[r2SCAN+U and HSE06] CrCsF4 (P-62m) (remark: signs depend on the cell's orientation): piezoelectric matrix element e11 (stress-charge form) = 0.00 C m⁻²
[r²SCAN] scheelite-type MoCaO4 (I4_1/a): r2SCAN phonon thermal conductivity in the a direction at 300 K from Boltzmann transport theory = 3.58 W/mK, phonon thermal conductivity along b at 300 K from r²SCAN Boltzmann transport calculations = 3.58 W/mK, phonon thermal conductivity along the c axis at 300 K from r2SCAN Boltzmann transport calculations = 3.29 W/mK, r2SCAN BTE mean free path Λ50 at 50% thermal conductivity accumulation at 300 K = 12.4 nm, isotropic average of the lattice thermal conductivity tensor at 300 K without isotopic disorder (phonon Boltzmann equation, r2SCAN meta-GGA) = 3.52 W/mK, relative weight of four-phonon processes in the scattering of heat-conducting phonons at 300 K (r2SCAN Boltzmann transport) = 5.8 %; vs measured: thermal conductivity 3.95 W/(m K) (in the basal plane, 295 K, quoted from Flournoy and Brixner 1965), thermal conductivity 3.82 W/(m K) (along c, 295 K, quoted from Flournoy and Brixner 1965)
[PET-OMAD-S (machine-learned potential)] Au2ScCdSi2 (P-6m2): incompressibility = 107 GPa
[r²SCAN] Pd4TiZr2P4 (Pm): interband ε2 at 3 eV = 14, interband ε2 at 5 eV = 8.3
[r²SCAN] InGaZnO4 (P2/m), W on In's site next to a vacancy of Ga, an ordered alloy (remark: W_In–v_Ga can rearrange into a lower defect): (+/2+) level relative to the valence band maximum = -0.10 eV
[r²SCAN] AlInMgSe4 (I-4): refractive index for light polarized perpendicular to the c axis = 2.311, refractive index for polarisation parallel to the c-axis = 2.348
[r²SCAN] FeLaSiN (P4/nmm): mean atomic volume = 15.6 A^3/atom
[PBEsol+DMFT] RuIr (C2/m): long-time d-shell moment in the paramagnet (maximum over sites) = 0.111 Bohr magnetons, largest equal-time local magnetic moment of any d shell = 1.579 Bohr magnetons, quasiparticle mass enhancement 1/Z = 1.107